Simulation summary

1. CoPd₂S₂ (space group Ibam): r2SCAN maximum spin moment within an atomic sphere 0.67 μB
2. Sr₂ThCu₂S₅ (space group C2/m): r2SCAN heat of formation -1.79 eV per atom
3. CsKIBr (space group R3m): r2SCAN+rVV10 conduction-band density-of-states effective mass 0.37 m0, electron effective density of states (Nc) at 300 K 5.7e+18 per cm³, energy separation between the two lowest conduction bands 1.55 eV, hole effective mass 3.7 m0, m*_DOS,h 5.8 m0, effective DOS N_v (T = 300 K) 3.5e+20 per cm³
4. RbKTe5 (space group Cm): r2SCAN+rVV10 K quadrupolar coupling constant C_Q (absolute value) 1.14 MHz, max. NQR freq. (K) 0.589 MHz
5. 2H-CuScO2 (space group P63/mmc), electrons: HSE06 with spin–orbit coupling 300 K Seebeck coefficient when doped to 1e+18 carriers per cubic centimeter -576 μV K⁻¹, 300 K Seebeck coefficient when doped to 1e+19 carriers per cubic centimeter -379 μV K⁻¹, 300 K Seebeck coefficient when doped to 1e+20 carriers per cubic centimeter -192 μV K⁻¹, 300 K Seebeck coefficient when doped to 1e+21 carriers per cubic centimeter -74 μV K⁻¹
6. Ga₄SbP₃ (space group P4̄3m): HSE06 computed electronic band gap 1.09 eV
7. Hf2Pt2AlBi (space group I-42d): PBEsol volume 20.7 Å³/atom
8. scheelite-type BaMoO4 (space group I41/a), C on O's site, in the growth that favours it most: r2SCAN with HSE06 band edges (remark: further charges may be stable) defect formation energy at mid-gap 3.72 eV
9. Li₂In₂GeSe₆ (space group Cc): r2SCAN unit-cell parameter a 12.863 angstrom, lattice parameter c 12.794 angstrom; vs experimental value: a = 12.723, b = 7.453, c = 12.67 Å (single crystal, 296 K, single-crystal diffraction, on the paper's own axes)
10. Fe₇Co (space group Pmmm): r2SCAN unscreened Drude plasma energy 6.26 eV, minimum unscreened ħω_p over polarizations 5.95 eV, lowest bulk plasmon energy 7.05 eV, plasmonic figure of merit −ε′/ε″ at 633 nm 0.07, solar absorptance of an opaque sample 39 %, luminous transmittance T_lum for a 10 nm thin film 25 %
11. Th₂Al₂Se (space group R3̄m): r2SCAN+rVV10 heat of formation -0.99 eV per atom
12. NbRu₂Pt (space group P4/mmm), +3.38% shear deformation between [100] and [001]: WC computed electronic band gap 0.00 eV